{"formula": "perovskite LaScO3", "xc": "r2SCAN", "gap slope with pressure [meV/GPa]": 10.7, "calculated gap slope with log volume [eV]": -1.79, "calculated least direct gap slope with log volume [eV]": -1.79, "hydrostatic bulk modulus [GPa]": 167}
{"formula": "GeS", "sg": "Imma", "case": "at 3 GPa", "experimental value": "GeS (Pnma) at ambient pressure: volume = 20.48 Å³/atom (diffraction)", "xc": "r2SCAN+D3(BJ)", "volume [Å³/atom]": 24}
{"formula": "CaAg2Sn2", "sg": "C2/m", "xc": "r2SCAN", "electrons per atom (filled shells, Ag 4d)": 9.8, "band centre from the Fermi level (filled shells, Ag 4d) [eV]": -4.99, "electrons per atom (filled shells, Sn 5s)": 1.6, "band centre from the Fermi level (filled shells, Sn 5s) [eV]": -7.53, "electrons per atom (filled shells, Sn 5p)": 3.4, "band centre from the Fermi level (filled shells, Sn 5p) [eV]": -2.49}
{"formula": "CaSr3S4", "sg": "P4/mmm", "case": "+3% biaxial strain in the (100) plane, other dimensions held", "xc": "CHGNet 0.3.0 (machine-learned potential)", "energy relative to the unstrained cell [meV/atom]": 13.45, "mean in-plane stress, positive in tension [GPa]": 2.505}
{"formula": "Ca2PdPt4Ga3", "sg": "P-4m2", "xc": "r2SCAN", "nearest neighbours (Pt–Ga) [Å]": 2.42, "nearest neighbours (Pd–Pt) [Å]": 2.65, "nearest neighbours (Ca–Pt) [Å]": 3.05}
{"formula": "Mg3Ga2Se6", "sg": "R3", "xc": "r2SCAN", "density [g/cm³]": 3.90, "energy above competing phases [meV/atom]": 44, "cohesive energy [eV/atom]": 3.45}
{"formula": "P-4m2 InGaP2(001) [zincblende (100)] on F-43m CuBr(100), fit 2", "xc": "HSE06", "remark": "not checked against measurements", "valence offset (film less substrate) [eV]": -0.52, "conduction offset (film less substrate) [eV]": -0.90}
{"formula": "ZrMn12", "sg": "C2", "xc": "r2SCAN", "shear modulus [GPa]": 65.0, "Young's modulus [GPa]": 148, "Poisson ratio": 0.13, "density [g/cm³]": 6.41, "hydrostatic bulk modulus [GPa]": 67.1, "universal anisotropy index": 0.14}
{"formula": "Ag3TeS3", "sg": "P21/m", "xc": "r2SCAN", "field gradient Vzz (Te) [×10²¹ V/m²]": -95.1, "field gradient's asymmetry (Te)": 0.22}
{"formula": "LaInTeO6", "sg": "P-31c", "case": "conduction electrons", "xc": "HSE06 + spin-orbit coupling", "Seebeck coefficient at 600 K (doping 1e+18 per cm³) [μV/K]": -486, "Seebeck coefficient at 600 K (doping 1e+19 per cm³) [μV/K]": -290, "Seebeck coefficient at 600 K (doping 1e+20 per cm³) [μV/K]": -122}
{"formula": "BaAlBO4", "sg": "R3", "xc": "HSE06", "calculated least direct gap [eV]": 6.11, "calculated band gap with spin-orbit coupling [eV]": 6.04, "density [g/cm³]": 4.21, "energy above competing phases [meV/atom]": 23}
{"formula": "FeB", "sg": "I41/amd", "case": "at 10 GPa", "experimental value": "FeB (FeB type, Pnma) at ambient pressure: saturation moment per atom = 0.56 μB (bulk magnetic measurements)", "xc": "vdW-DF-cx", "magnetic moment [μB/atom]": 0.6}
{"formula": "R-3m NiCl2(0001) on P63mc BeO(10-10)", "xc": "r2SCAN+rVV10 with HSE06 band edges", "valence offset (film less substrate) [eV]": 0.263, "conduction offset (film less substrate) [eV]": -5.10}
{"formula": "Y3ZnAl3Sn2", "sg": "P-62m", "xc": "r2SCAN", "states at the Fermi level per eV per atom of its element (Y 4d)": 0.73, "states at the Fermi level per eV per atom of its element (Zn 3d)": 0.017, "states at the Fermi level per eV per atom of its element (Al 3p)": 0.20, "states at the Fermi level per eV per atom of its element (Sn 5s)": 0.007, "states at the Fermi level per eV per atom of its element (Sn 5p)": 0.21}
{"formula": "La2PdPtZn", "sg": "P2_1/m", "xc": "r2SCAN", "electrons per atom (filled shells, Pt 5d)": 8.9, "band centre from the Fermi level (filled shells, Pt 5d) [eV]": -3.63, "electrons per atom (filled shells, Zn 3d)": 10, "band centre from the Fermi level (filled shells, Zn 3d) [eV]": -7.32}
{"formula": "Ga2AsP", "sg": "Cmmm", "xc": "HSE06", "mean distance from P to its 4 nearest neighbours [Å]": 2.380}
{"formula": "KLaTe2", "sg": "R-3m", "xc": "HSE06", "calculated least direct gap [eV]": 2.81}
{"formula": "Bi3SbTe6", "sg": "P2_1/m", "case": "vacancy on the bismuth sublattice, Wyckoff position 2e (0.42, 0.25, 0.86), at the chemical potential limit most favorable to the defect", "xc": "r2SCAN+rVV10 with HSE06 band edges", "remark": "further charges may be stable", "formation energy with Fermi level in mid gap [eV]": 0.84}
{"formula": "CaMgIn4S8", "sg": "R3m", "xc": "r2SCAN", "remark": "without LO-TO splitting", "highest zone-center phonon [cm-1]": 377}
{"formula": "junction between Ga0.6875Al0.3125N and GaN, (0001) orientation, at the in-plane lattice constant of Al0.4375Ga0.5625N", "xc": "HSE06 + spin-orbit coupling", "remark": "this method failed a lab check: barrier for holes", "hole barrier from the first layer into the second [eV]": -0.273}
{"formula": "Na2HfSi2O7", "sg": "P-1", "case": "nitrogen atom occupying an oxygen lattice site, 2i site at (0.22, 0.61, 0.83), under the growth conditions most favorable for the defect", "xc": "r2SCAN with HSE06 band edges", "remark": "further charges may be stable", "formation energy with Fermi level at valence band top (charge 0) [eV]": 2.19, "formation energy with Fermi level at valence band top (charge -1) [eV]": 4.56}
{"formula": "LaNiAuSn2", "sg": "P4/nmm", "xc": "r2SCAN", "shear modulus [GPa]": 35.7, "Young's modulus [GPa]": 95.5, "Poisson ratio": 0.34, "density [g/cm³]": 9.55, "hydrostatic bulk modulus [GPa]": 96.9, "universal anisotropy index": 0.28}
{"formula": "G-phase Sc6Co16Si7", "xc": "r2SCAN", "magnetic moment [μB/atom]": 0.0}
{"formula": "MgPb3S2Se2(10-10)", "sg": "R-3m", "case": "thickness t = 5.9 Å", "xc": "LDA", "surface ionization energy [eV]": 5.1}
{"formula": "Ba5SrO6", "sg": "C2/m", "case": "conduction electrons", "xc": "r2SCAN + spin-orbit coupling", "Seebeck coefficient at 600 K (doping 1e+18 per cm³) [μV/K]": -607, "Seebeck coefficient at 600 K (doping 1e+19 per cm³) [μV/K]": -409, "Seebeck coefficient at 600 K (doping 1e+20 per cm³) [μV/K]": -218, "Seebeck coefficient at 600 K (doping 1e+21 per cm³) [μV/K]": -65}
{"formula": "LiNiFeF6", "sg": "P42nm", "xc": "HSE06", "sizes of the largest moments within atomic spheres (Fe) [μB]": 4.13, "sizes of the largest moments within atomic spheres (Ni) [μB]": 1.75}
{"formula": "Mn2Nb3VO12", "sg": "Pc", "xc": "r2SCAN+U", "electron effective mass [m_e]": 9.90}
{"formula": "TiNb(PO4)3", "sg": "R3c", "xc": "r2SCAN", "electrons per atom (filled shells, Ti 3d)": 1.9, "band centre from the valence band top (filled shells, Ti 3d) [eV]": -3.89, "electrons per atom (filled shells, Nb 4d)": 2.5, "band centre from the valence band top (filled shells, Nb 4d) [eV]": -4.68, "electrons per atom (filled shells, P 3p)": 1.0, "band centre from the valence band top (filled shells, P 3p) [eV]": -5.22}
{"formula": "junction between LaScO3 and Pb0.5Sr0.5ZrO3, (001) orientation, at the in-plane lattice constant of LaScO3", "xc": "a dielectric-dependent hybrid + spin-orbit coupling", "hole barrier from the first layer into the second [eV]": -0.851, "calculated first layer's gap [eV]": 6.168, "calculated second layer's gap [eV]": 4.166}
{"formula": "ordered W0.5Mo0.5O2", "sg": "P-1", "xc": "r2SCAN", "density [g/cm³]": 8.59, "energy above competing phases [meV/atom]": -13, "cohesive energy [eV/atom]": 6.28, "states at Fermi level [per eV per atom]": 0.18}
{"formula": "CsLi2VO4", "sg": "I-42m", "xc": "r2SCAN", "remark": "doubtful", "hole mass (harmonic mean over directions) [m_e]": 1.442}
{"formula": "ZnFeNpO6", "sg": "P-31c", "xc": "r2SCAN+U", "sizes of spin moments (with spin-orbit coupling, Fe) [μB]": 4.01}